First-principles data

formula, symmetry, case, measured, theory, cell volume per atom [Å^3/atom]
Ba₁₂Pd₆Bi, "Im3̄, #204", -, -, DFT-r2SCAN, 39.2
Zr₆GaP₂, "P6̄2m, #189", -, -, SevenNet-0 (machine-learned potential), 19.5
Ba2PtCu, R3m, -, -, optB88-vdW, 36.7
NaTa12Nb4W5Se2, P4/mmm, -, -, DFT-r2SCAN, 17.7
MgZn₄Se₂Te₃, "R3m, #160", uniaxial [11̄00] strain of +1%, -, DFT-PBEsol, 26.7
Y₄SbAsTe₂, "P2/m, #10", -, -, r²SCAN+rVV10, 28.0
GdErB3C2, Amm2, 1 + 1 superlattice, -, DFT-r2SCAN, 12.1
(NH₄)₂NbCl₆, "Fm3̄m, #225", -, -, r²SCAN+rVV10, 14.1
BaAl₂SiS₆, "P1, #1", -, -, DFT-r2SCAN, 23.1
Cu₂SiSeS₂, "Imm2, #44", -, -, DFT-r2SCAN, 18.5
Cs2Li3At5, C2/m, +3.6% biaxial strain in the (100) plane, -, DFT-PBEsol, 41.6
Ba₂Bi₂O₇, "Imma, #74", -, -, r²SCAN+rVV10, 16.2
Na₂AuCoO₄, "Pm, #6", +1% biaxial strain parallel to (100), -, DFT-PBEsol, 14.2
Ca₂PdZn₄Ge₃, "P4̄m2, #115", -, -, DFT-r2SCAN, 18.6
Zr4Ta2C5, P-3m1, -, -, DFT-r2SCAN, 13.4
Tl₄Sc₃NpSe₈, "R3̄m, #166", -, -, r²SCAN+rVV10, 26.8
CaPd₂Au₃, "P6/mmm, #191", -, -, DFT-r2SCAN, 19.5
Cu₂HgPbSe₂Te₂, "C2, #5", uniaxial [001] strain of -3%, -, DFT-PBEsol, 27.4
HfZr2SiC4, P3m1, -, -, DFT-PBEsol, 14.6
In2GaTe4Br, C2, -, -, r²SCAN+rVV10, 35.0
MgHg2ZnSe4, I-42m, -, -, SCAN+rVV10, 26.3
LaAuZn₃, "I4mm, #107", -, -, DFT-r2SCAN, 20.1
chalcopyrite AgGaTe₂, -, -, volume = 29.51 Å³/atom (diffraction), DFT (LDA), 29.4
CsCuBrF2, Cmcm, -, -, r²SCAN+U, 21.8
BaCoNiAs₂, "I4̄m2, #119", -, -, DFT-r2SCAN, 19.9
Ag₂AsPSe₄, "P1, #1", -, -, r²SCAN+rVV10, 25.6
Hf₃TaFe₈, "R3m, #160", -, -, DFT-r2SCAN, 14.2
BaMnRuP₂, "I4̄m2, #119", -, -, DFT-r2SCAN, 19.7
CeScCdH₇, "P1̄, #2", -, -, r²SCAN+rVV10, 10.4
Mn₄PdNi₅, "Pmmm, #47", -, -, DFT-PBEsol, 11.9
YTaN, P4/nmm, -, -, DFT-r2SCAN, 16.3
Cd3Hg2S2Te3, Imm2, -, -, DFT-r2SCAN, 31.0